First-principles data

Formula & Symmetry & System & Theory & Remark & Result & measured \\
\hline
cubic Nb₆PdAu & Pm-3, cubic & - & r2SCAN & - & plasma energy ħω_p 3.31 eV; root mean square (RMS) electron velocity on the Fermi surface 2.20 ×10⁵ m/s; bulk resistivity × electron mean free path 11.2 ×10⁻¹⁶ Ω m² & - \\
YbGa4 & C2/m & - & r2SCAN & - & per-axis rms displacement of Yb atoms from equilibrium at 0 K 0.043 Å; per-axis rms displacement of Ga atoms from equilibrium at 0 K 0.047 Å & - \\
rhombohedral TlSc(BO₃)₂ & R-3, rhombohedral & - & r2SCAN & - & distance to the convex hull 0.0 meV/atom; energy of cohesion 6.05 eV atom⁻¹; mass per unit volume 5.67 g/cm3; formation energy E_f calculated with spin–orbit coupling (SOC) -2.486 eV atom⁻¹ & - \\
C8H16MnN8O6 & P21/c & - & r²SCAN+rVV10 shifted to the HSE06 gap & - & absorption threshold for vertical transitions at α = 1 μm⁻¹ 5.28 eV; computed absorption onset energy minus bandgap 1.23 eV; absorption threshold for vertical transitions at α = 10 μm⁻¹ 5.31 eV; direct optical absorption coefficient α at λ = 589 nm 0.00 per μm; ideal solar cell efficiency for a 0.5 μm thick absorber with direct absorption only 0.0 % & - \\
La2HfVN5 & Cmc21 & - & r²SCAN + SOC & - & energy separation of the spin-split valence bands 5 meV; coefficient α of the SOC-induced valence-band spin splitting 0.13 eV Å; conduction band spin-splitting energy 0.00 meV; linear spin-splitting coefficient of the conduction band 0.10 eV Å & - \\
monoclinic Ba₂CoRuO₆ & C2/m, monoclinic & - & r²SCAN+U & without LO-TO splitting & highest Γ-point phonon frequency 711 cm-1 & - \\
W3VMn8 & P3m1 & - & r2SCAN & - & cell length a 4.666 Å; length of lattice vector c 7.640 Å; mass per unit volume 12.01 g/cm3; nearest-neighbor distance averaged over all atoms 2.423 Å; shortest bond length from Mn to its first coordination sphere 2.241 Å; longest Mn–neighbour distance in the first coordination sphere 2.761 Å & - \\
monoclinic CuSc₆Se₅ & C2/m, monoclinic & - & r2SCAN & metallic, and in good metals electrons carry most of the heat & bulk/shear modulus ratio 1.52; longitudinal sound velocity 5.47 km s⁻¹; v_t 3.24 km s⁻¹; average sound velocity 3.59 km s⁻¹; T_D 391 K; glass limit of κ_lat 0.89 W m-1 K-1 & - \\
orthorhombic K₄AgAt₃ & Cmmm, orthorhombic & - & r²SCAN+rVV10 & - & V/N 45 A^3/atom & - \\
tetragonal Co₄ZnGe₆ & I-42m, tetragonal & - & r2SCAN & - & bare conduction-electron plasma energy E_p 2.91 eV; smallest principal Drude plasma energy ħω_p 1.87 eV; lowest-energy plasmon 18.75 eV; solar absorptance α_s (opaque) 52 %; visible light transmission (VLT) through a 10 nm film 23 %; spectral extent of optical hyperbolicity 0.00 eV & - \\
rhombohedral BaSr₃Ca₂Mo₂O₁₂ & R3m, rhombohedral & - & r²SCAN shifted to the HSE06 gap & - & absorption threshold for vertical transitions at α = 1 μm⁻¹ 3.70 eV; computed absorption onset energy minus bandgap 0.27 eV; absorption threshold for vertical transitions at α = 10 μm⁻¹ 4.06 eV; direct optical absorption coefficient α at λ = 589 nm 0.00 per μm; ideal solar cell efficiency for a 0.5 μm thick absorber with direct absorption only 0.6 % & - \\
PbZr0.25Ge0.75O3/SrTiO3 on AgNbO3(001) & - & - & a dielectric-dependent hybrid + SOC & - & valence-band offset (first layer minus the second layer) 0.495 eV; computed band gap E_g of the first layer 3.25 eV; computed band gap E_g of the second layer 3.44 eV & - \\
monoclinic Mo₄Rh₂Ir₃ & C2/m, monoclinic & - & r2SCAN & - & electric field gradient (EFG) V_zz at rhodium nuclei 2.23 ×10²¹ V/m²; asymmetry parameter η of the Rh EFG tensor 0.36 & - \\
Pr23Ir7Tl4 & P63mc & - & r2SCAN & - & V/N 30 A^3/atom & - \\
PbSe(100) grown on ZnGa₂O₄(100) & - & - & r²SCAN+rVV10 with HSE06 band edges & - & valence-band offset (film minus the substrate) 3.70 eV & - \\
monoclinic CsFeScTe₃ & P2₁/m, monoclinic & - & r²SCAN+rVV10 & - & electric field gradient (EFG) V_zz at scandium nuclei 0.68 ×10²¹ V/m²; asymmetry parameter η of the Sc EFG tensor 0.85; abs(C_Q) for Sc 3.64 MHz; highest zero-field quadrupole resonance frequency of the Sc nuclei 0.719 MHz & - \\
Si0.34375Ge0.65625/Si0.9375Sn0.0625 on Si0.9375Sn0.0625(110) & - & - & HSE06 + SOC & - & conduction-band offset (second layer minus the first layer) -0.244 eV; valence-band offset (first layer minus the second layer) 0.438 eV; computed band gap E_g of the first layer 0.770 eV; computed band gap E_g of the second layer 0.964 eV & - \\
monoclinic Cu₂CdIn₂Se₅ & Cm, monoclinic & - & r²SCAN + SOC & The undoped crystal's own electrons and holes change the coefficient by 10 μV/K or more up to 10¹⁹ per cm³ at 300 K, up to 10²⁰ at 600 K and up to 10²⁰ at 900 K, and the second set's often at heavier doping and lower temperature too. Those values, of which some even have their sign reversed, hang on the gap, and on giving electrons and holes the same relaxation time. r2SCAN can close a real gap. HSE06 gives these bands a gap of 0.58 eV & intrinsic S at room temperature -33 uV/K; intrinsic S at 600 K -47 uV/K; intrinsic S at 900 K -56 uV/K & - \\
NiPtSn & P21/m & - & r2SCAN & - & worst-axis ρ_0λ 13.9 ×10⁻¹⁶ Ω m²; current spin polarization 14 % & - \\
farringtonite Mg3(PO4)2 & P21/c & - & PBEsol & - & E_f -2.7 eV atom⁻¹ & formation enthalpy = -3780 kJ/mol (powder, 298 K, tabulated thermochemical value) \\
monoclinic ordered Bi₂S₁.₅Te₁.₅ & Cm, monoclinic & +1.5% (0001) biaxial strain & LDA & - & computed electronic band gap 0.3 eV & unstrained Bi2S1.5Te1.5 (alloy, R-3m): band gap = 0.2 eV (ARPES at 10-80 K) \\
tetragonal ZrCd₂Sb & I-4m2, tetragonal & with the lattice vectors of ZrZn₂Sb & HSE06 & - & computed electronic band gap 0.0 eV & - \\
orthorhombic MnTh₂N₃ & Immm, orthorhombic & - & r2SCAN & - & electric field gradient (EFG) V_zz at manganese nuclei -3.31 ×10²¹ V/m²; asymmetry parameter η of the Mn EFG tensor 0.49; abs(C_Q) for Mn 26.4 MHz; highest zero-field quadrupole resonance frequency of the Mn nuclei 7.59 MHz; electric field gradient (EFG) V_zz at thorium nuclei 6.67 ×10²¹ V/m²; asymmetry parameter η of the Th EFG tensor 0.71 & - \\
trigonal ordered GeS₁.₅Te₀.₅ & P3m1, trigonal & - & rVV10 & - & V/N 23 A^3/atom & - \\
Ra5Hg3Sb & Cmcm & - & r²SCAN+D4 & - & energy per unit area required to peel a layer from the bulk 33.1 meV Å⁻²; exfoliation energy E_exf (dispersion term omitted) 27.7 meV Å⁻² & - \\
monoclinic K₂NaYBr₆ & P2₁/c, monoclinic & - & r²SCAN+rVV10 & - & K 3p PDOS per atom integrated over occupied states 6.0; potassium 3p band centre (filled states only, valence band top at zero) -11.55 eV; Y 4d PDOS per atom integrated over occupied states 1.7; Br 4p PDOS per atom integrated over occupied states 5.6; bromine 4p band centre (filled states only, valence band top at zero) -0.92 eV & - \\
MgTe & F-43m & - & HSEsol & - & computed electronic band gap 3.2 eV & band gap = 3.5 eV (quoted in the Experimental column of Table 1) \\
monoclinic Sr₉Te₂Se & C2/m, monoclinic & - & BEEF-vdW & - & computed electronic band gap 0.0 eV & - \\
NiAl(110)/Ti-terminated Ti₂AlN(0001) (211 MAX type) interface & - & - & r²SCAN+rVV10 & - & separation work 4.40 J/m²; work of adhesion (capped at twice the metal surface energy) 4.00 J/m²; contact angle 0 deg; interlayer distance at the interface 2.16 Å & - \\
TaNi8Rh6 & P-1 & - & r2SCAN & - & Ta 5d PDOS per atom integrated over occupied states 3.9; E_F-referenced center of mass of the occupied Ta 5d partial DOS -3.58 eV; Ni 3d PDOS per atom integrated over occupied states 8.7; E_F-referenced center of mass of the occupied Ni 3d partial DOS -2.14 eV; Rh 4d PDOS per atom integrated over occupied states 8.3; E_F-referenced center of mass of the occupied Rh 4d partial DOS -3.08 eV & - \\
monoclinic CoFCl & P2₁/m, monoclinic & spiral order, spins rotating in 90° steps & rev-vdW-DF2 & - & magnetic moment per atom 0.0 μ_B/atom & - \\
epsilon-Cu₃Sn & Pmmn, orthorhombic & single aluminum impurity atom & r2SCAN & it replaces Sn; with a chemical potential of 0.0 eV for the replaced atom & heat of solution with respect to the pure elemental solute -0.72 eV & - \\